r²SCAN run on Ca2MgNi2 (C2/c, no. 15) finished: absorption of a small sphere in water (400 to 700 nm) = 22 μm²/μm³, absorption of a small sphere in water (700 to 1350 nm) = 5.6 μm²/μm³
r²SCAN run on KPt(PO4)2 (P-3, no. 147) finished: magnetic moment = 0.1 μB/atom
r²SCAN run on Ca5Al (C2/m, no. 12) finished: shear modulus = 12.8 GPa, Young's modulus = 31.7 GPa, Poisson ratio = 0.24, density = 1.70 g/cm³, hydrostatic bulk modulus = 20.1 GPa, universal anisotropy index = 2.0
r²SCAN+rVV10 run on C2/c Nb2O5(111) on P2/c InTaO4(010) finished: work of separation = 1.00 J/m², shortest distance across = 2.11 Å, interface dipole = 0.374 eV
r²SCAN run on Hf5Rh6Au (Immm, no. 71) finished: volume = 17 Å³/atom
r²SCAN run on TaIrSi (F-43m) finished: rms displacement along one axis at 0 K (Ta) = 0.026 Å, rms displacement along one axis at 0 K (Ir) = 0.026 Å, rms displacement along one axis at 0 K (Si) = 0.045 Å
r²SCAN+rVV10 with HSE06 band edges run on MgGa2SnAs4 (I-42m, no. 121), Cr-for-Sn substitution, at the chemical potential limit most favorable to the defect (remark: further charges may be stable) finished: formation energy with Fermi level at valence band top (charge +1) = 2.11 eV, formation energy with Fermi level at valence band top (charge 0) = 1.70 eV, formation energy with Fermi level at valence band top (charge -1) = 2.23 eV, formation energy with Fermi level at valence band top (charge -2) = 3.63 eV
r²SCAN+rVV10 run on Tl3Bi2CrSe6 (C2/m, no. 12) finished: field gradient Vzz (Bi) = 3.17 ×10²¹ V/m², field gradient's asymmetry (Bi) = 0.32, quadrupole coupling size (Bi) = 32.4 MHz, highest NQR line (Bi) = 5.35 MHz, field gradient Vzz (Cr) = 1.20 ×10²¹ V/m², field gradient's asymmetry (Cr) = 0.10
PBEsol run on Na4Zn (I4/mmm, no. 139) finished: density = 1.733 g/cm³, mean distance to the nearest neighbour = 3.286 Å, lattice constant a = 3.532 Å, lattice constant c = 24.17 Å, mean distance from the Na site to its first shell of neighbours = 3.573 Å
r²SCAN run on FePt4Zn3 (Pmma, no. 51) finished: states at Fermi level with spin-orbit coupling = 0.32 per eV per atom, cohesive energy with spin-orbit coupling = 4.20 eV/atom
r²SCAN run on Remeika phase Nd3Rh4Sn13 finished: mean Bader charge (Nd) = 1.50 e, mean Bader charge (Rh) = -1.03 e, mean Bader charge (Sn) = -0.03 e
HISS run on Mn12Ge2SnSi (Fm-3) finished: density of states within about 0.4 eV of the Fermi level = 0.325 states/eV per atom, spin polarisation near the Fermi level = -5.00 %, largest spin moment on one atom = 4.112 μB
r²SCAN run on WMoCr (P3m1) finished: absorption of a small sphere in water (400 to 700 nm) = 8.6 μm²/μm³, absorption of a small sphere in water (700 to 1350 nm) = 3.3 μm²/μm³
HSE06 run on Sc2Pt2BiSb (P-4m2, no. 115) (remark: doubtful: it includes the strain energy of another functional's geometry) finished: energy of mixing from ScPtSb and ScPtBi in the F-43m structure = 2.381 meV/atom
r²SCAN+U+rVV10 run on Li2Mn3I8 (R-3m) finished: distance to the next valence band of its spin = 0.00 eV
r²SCAN+rVV10 run on Se2Cl2 (P21/c) finished: volume = 29 Å³/atom [expt.: volume = 29.72 Å³/atom (diffraction)]
r²SCAN run on CaLaH5 (I41md, no. 109) finished: nearest neighbours (Ca–H) = 2.37 Å, nearest neighbours (La–H) = 2.40 Å, nearest neighbours (H–H) = 2.43 Å
HSE06 run on TiAlRu (Pmma, no. 51) finished: volume = 15 Å³/atom
r²SCAN run on hexagonal CrSi2 finished: strongest Raman line = 273 cm-1, strongest Raman line percent of area = 32, strongest Raman line efficiency = 4000 ×10⁻⁹ per cm per sr, total Raman efficiency = 12000 ×10⁻⁹ per cm per sr, mean electronic permittivity = 26.78 [expt.: electronic permittivity = 30]
HSE06 run on Cs3NiF7 (P4/mbm, no. 127), (110)-oriented surface, terminated by a half-occupied layer of Cs2F2 over Cs, from the bulk band edges finished: surface ionization energy = 7.0 eV
r²SCAN+rVV10 run on C8H10Cl2N6Zn (C2/c, no. 15) finished: hole mass (along b) = 1.2 m_e, hole mass (along c) = 1.9 m_e, hole mass (normal to the bc plane) = 18 m_e
r²SCAN run on rock-salt ZrN (Fm-3m) finished: formation energy = -1.9 eV/atom [expt.: formation enthalpy = -366 kJ/mol (cubic)]
r²SCAN run on ZnGa2SiAs4 (I-42m, no. 121), (001)-oriented surface, terminated by a half-occupied layer of Ga over 2 As, from the bulk band edges finished: surface ionization energy = 4.8 eV
r²SCAN with HSE06 band edges run on HfSi2 on an InP(110) substrate (remark: this method failed a lab check: a barrier's change between two contacts on one III–V crystal; this method failed a lab check: a barrier's change between two nitrides or other such compounds on Si or Ge) finished: electron barrier = 0.41 eV, hole barrier = 0.93 eV